Computed values

We ran DFT-r2SCAN on ZrTiCo in #11 and found that its intensity reflection coefficient at 450 nm is 52 %, its intensity reflection coefficient at 550 nm is 53 %, its intensity reflection coefficient at 633 nm is 54 % and its intensity reflection coefficient at 650 nm is 55 %.
We ran DFT-r2SCAN on Y₂In₅Ge in #47 and found that its mean Bader basin volume V_Bader of Y is 16.9 Å^3, its mean Bader basin volume V_Bader of In is 26.2 Å^3 and its mean Bader basin volume V_Bader of Ge is 25.7 Å^3.
When a film of ScSi on H-terminated diamond(111) is calculated with DFT-r2SCAN, the interfacial energy is 0.36 J/m^2.
When PaS₂Cl in #63 is calculated with r2SCAN+rVV10 shifted to the HSE06 gap, the calculated absorption onset energy minus bandgap is 0.22 eV and the ideal solar conversion efficiency of a 0.5 micron thick PV cell without phonon-assisted absorption is 26.4 %.
When Ga₂Al₅As₂Sb₅ in #160 is calculated with DFT-PBEsol, the minimum optical phonon frequency ω_min at the Γ point (imaginary modes negative) is 28.87 cm⁻¹.
When Mo₂FeB₂ in #127 is calculated with DFT-r2SCAN, the mean atomic volume is 11 Å³ per atom. When it is measured, the volume is 10.60 Å³/atom (diffraction).
We ran HSE06+D3 on brown phase BaNd₂CuO₅ (remark: 4f levels left out) and found that its calculated bandgap is 3.6 eV.
We ran DFT-r2SCAN on ScTaN₂ in #194 and found that its total magnetic moment per atom is 0.0 μB per atom.
When CaGeN in P4/nmm is calculated with DFT-r2SCAN, the bulk modulus is 89 GPa.
When Rb2LiScCl6 in Fm-3m is calculated with r2SCAN+rVV10, the me* is 3.40 m0.
When tin-119 Mössbauer spectra of La₂MgPd₄Sn₃ in #115 is calculated with DFT-r2SCAN, the site-averaged isomer shift δIS (CaSnO₃ or SnO₂ reference) is 1.68 mm/s.
We ran DFT-r2SCAN on BaNb₂O₃(PO₄)₂ in #166 and found that its density of states effective mass for electrons is 1.5 m0, its effective density of states in the conduction band at 300 K is 4.4e+19 cm⁻³, its energy of the next conduction band above the lowest one is 0.14 eV, its effective hole mass is 2.2 m0, its valence band DOS mass is 7.2 m0 and its valence-band effective DOS at 300 K is 4.8e+20 cm⁻³.
When the In_Zn defect in ZnIn₂Se₂S₂ in #1 is calculated with r2SCAN+rVV10 with HSE06 band edges, the donor level (+1/0) above Ev is 2.15 eV and the donor level (+1/0) below Ec is 0.03 eV.
When La₃Mg₂Ge₄ in #12 is calculated with DFT-r2SCAN, the bulk modulus is 63 GPa.
When the N_Ga defect in ScGa₃N₄ in #8 (on the 2a site, fractional coordinates 0.5, 0, 0.49) is calculated with r2SCAN with HSE06 band edges (remark: further charges may be stable), the ZPL (e⁻ capture at q = +1) is 1.90 eV, the Franck-Condon shift dFC for capture of an electron by a center of charge +1 is 1.46 eV, the mean phonon energy ħω for electron capture at q = +1 is 30 meV, the lower bound on the Huang–Rhys factor S for electron capture in charge state +1 is 47.9 and the classical CC-diagram barrier to nonradiative electron trapping by a defect of charge +1 is 0.03 eV.
When Ba₂Pd₆AgSb in #12 is calculated with DFT-r2SCAN, the Vzz(Ba) is -1.45 ×10²¹ V/m², the ηQ(Ba) is 0.68, the magnitude of CQ(Ba) is 8.28 MHz, the highest zero-field quadrupole resonance frequency of the Ba nuclei is 4.45 MHz, the Vzz(Ag) is -16.1 ×10²¹ V/m² and the ηQ(Ag) is 0.31.